Calculated properties

| compound | symmetry | system | method | remark | result | experimental value |
|---|---|---|---|---|---|---|
| tetragonal lithia (Li<sub>2</sub>O) | P4<sub>2</sub>/mnm, #136 | - | r²SCAN | - | computed VBM–CBM gap 4.24 eV | Li2O (Fm-3m): band gap = 8.0 eV (single crystal) |
| CaMnSn | P4/nmm | at 600 K | r²SCAN | - | 50% thermal conductivity accumulation frequency 51 cm^-1; 90% thermal conductivity accumulation frequency 138 cm^-1 | - |
| orthorhombic CuAu<sub>6</sub>Zn<sub>5</sub> | Cmmm, #65 | - | r²SCAN | - | free-carrier plasma energy without interband screening 9.00 eV; lowest principal unscreened plasma frequency 8.84 eV; quasi-static Q<sub>LSPR</sub> (−ε<sub>1</sub>/ε<sub>2</sub>) at 633 nm 2.8; fraction of incident sunlight absorbed by an opaque specimen 17 %; luminous transmittance of a 10 nm thick film 42 %; spectral width of the hyperbolic regime 0.00 eV | - |
| cubic Ba<sub>2</sub>DySbO<sub>6</sub> | Fm-3m, #225 | - | r²SCAN | - | energy offset between the first and second valence bands 0.00 eV | - |
| KNaCe2S4 | Imma | - | r2SCAN+rVV10 | - | average volume per atom 26.3 A^3/atom | - |
| hexagonal Ti(0001) on an orthorhombic Ni<sub>2</sub>Si(100) substrate | - | - | r2SCAN+rVV10 | - | ideal work of separation 4.86 J/m^2; closest atomic contact across the interface 2.31 Å; ΔΦ (film relative to the substrate) 0.103 eV | - |
| cubic dysprosium(III) oxide (Dy<sub>2</sub>O<sub>3</sub>) | Ia-3, #206 | point defect Cr<sub>Dy</sub>, Wyckoff position 8a (0, 0, 0) | r2SCAN with HSE06 band edges | 4f levels left out | trap level E<sub>t</sub> − E<sub>v</sub> (+2/+3) 0.53 eV; trap depth E<sub>c</sub> − E<sub>t</sub> (+2/+3) 4.96 eV; trap level E<sub>t</sub> − E<sub>v</sub> (+1/+2) 1.03 eV; trap depth E<sub>c</sub> − E<sub>t</sub> (+1/+2) 4.45 eV; trap level E<sub>t</sub> − E<sub>v</sub> (0/+1) 1.77 eV; trap depth E<sub>c</sub> − E<sub>t</sub> (0/+1) 3.72 eV | - |
| orthorhombic Al<sub>2</sub>SiTe (010) surface | Pna2<sub>1</sub>, #33 | - | r²SCAN | - | surface formation energy 0.65 J/m^2 | - |
| amorphous HfO (atomic ratio Hf:O = 33.3:66.7) | - | point defect F<sub>i</sub> | HSE | this method failed its lab check; a learned potential made the glass | standard deviation of the thermodynamic transition level ε(0/-1) with respect to the VBM, over sites 0.13 eV | - |
| tetragonal Gd<sub>2</sub>Pd<sub>2</sub>O<sub>5</sub> | P4<sub>2</sub>/m, #84 | - | r²SCAN | - | EFG V<sub>zz</sub> (Gd) 4.07 ×10²¹ V/m²; quadrupole asymmetry parameter for gadolinium 0.00; Gd quadrupolar coupling magnitude 125 MHz; highest pure quadrupole resonance frequency of gadolinium 62.5 MHz | - |
| TiMnB3 | Cmcm | - | r²SCAN | - | elastic tensor component C<sub>11</sub> 433 GPa; elastic tensor component C<sub>12</sub> 83.4 GPa; elastic tensor component C<sub>13</sub> 114 GPa; elastic tensor component C<sub>22</sub> 580 GPa; elastic tensor component C<sub>23</sub> 79.4 GPa; elastic tensor component C<sub>33</sub> 614 GPa | - |
| Sc4Hf3O12 | P1 | - | r²SCAN | - | formation energy per atom -3.82 eV atom⁻¹ | - |
| BaSc2O4 | Cmcm | - | r²SCAN | - | average volume per atom 13.5 A^3/atom | BaSc2O4 (C2/c): volume = 14.01 Å³/atom (diffraction) |
| monoclinic Fe(NH<sub>3</sub>)<sub>2</sub>PO<sub>4</sub> | P2<sub>1</sub>/c, #14 | - | r2SCAN+U | - | elastic tensor component C<sub>46</sub> 3.7 GPa | - |
| cubic K<sub>4</sub>H<sub>3</sub>F | Pm-3m, #221 | - | r²SCAN | - | computed VBM–CBM gap 3.89 eV | - |
| monoclinic YSc<sub>2</sub>HfAs<sub>4</sub> | P2/m, #10 | - | r²SCAN | metallic, and in good metals electrons carry most of the heat | bulk/shear modulus ratio 1.47; longitudinal speed of sound 5.40 km/s; transverse speed of sound 3.22 km/s; average sound velocity 3.57 km/s; θ<sub>Debye</sub> 384 K; lower limit of lattice thermal conductivity 0.86 W/(m·K) | - |